{"compound": "Tb3CuGeSe7", "space_group": "#173", "method": "HSE06", "remark": "4f levels left out", "calculated E_g^dir [eV]": 2.08}
{"compound": "SiP (silicon monophosphide)", "space_group": "#12", "experimental value": "SiP (Cmc21): band gap 1.71 eV", "method": "HSE06", "calculated E_g^dir [eV]": 1.69, "calculated fundamental gap including spin–orbit effects [eV]": 1.62}
{"compound": "Tl3RuO7", "space_group": "#55", "method": "HSE06", "calculated E_g^dir [eV]": 0.21}
{"compound": "Rb3Lu(PO4)2 (rubidium lutetium double phosphate)", "space_group": "#164", "method": "HSE06", "calculated E_g^dir [eV]": 6.74, "calculated fundamental gap including spin–orbit effects [eV]": 6.52}
{"compound": "AgNb2Se4", "space_group": "#64", "method": "HSE06", "calculated E_g^dir [eV]": 0.47}
{"compound": "C2H2BrN3Zn", "space_group": "#14", "method": "HSE06", "calculated E_g^dir [eV]": 5.85, "calculated fundamental gap including spin–orbit effects [eV]": 5.76}
{"compound": "KBi2CuS4", "space_group": "#36", "method": "r²SCAN", "calculated E_g^dir [eV]": 0.88, "calculated fundamental gap including spin–orbit effects [eV]": 0.30}
{"compound": "RbTlPb2F6", "space_group": "#38", "method": "HSE06", "calculated E_g^dir [eV]": 4.78, "calculated fundamental gap including spin–orbit effects [eV]": 4.01, "calculated minimum direct band gap with spin-orbit coupling [eV]": 4.56}
{"compound": "CaGe2O5", "space_group": "Pbca", "method": "HSE06", "calculated E_g^dir [eV]": 5.14}
{"compound": "C7H11NO4", "space_group": "#4", "method": "HSE06", "calculated E_g^dir [eV]": 6.31, "calculated fundamental gap including spin–orbit effects [eV]": 6.31}
{"compound": "CaZnAsBr", "space_group": "#166", "method": "HSE06", "calculated E_g^dir [eV]": 1.71, "calculated fundamental gap including spin–orbit effects [eV]": 1.63}
{"compound": "K2AuInCl6", "space_group": "#1", "method": "HSE06", "calculated E_g^dir [eV]": 4.21, "calculated fundamental gap including spin–orbit effects [eV]": 3.84, "calculated minimum direct band gap with spin-orbit coupling [eV]": 4.05}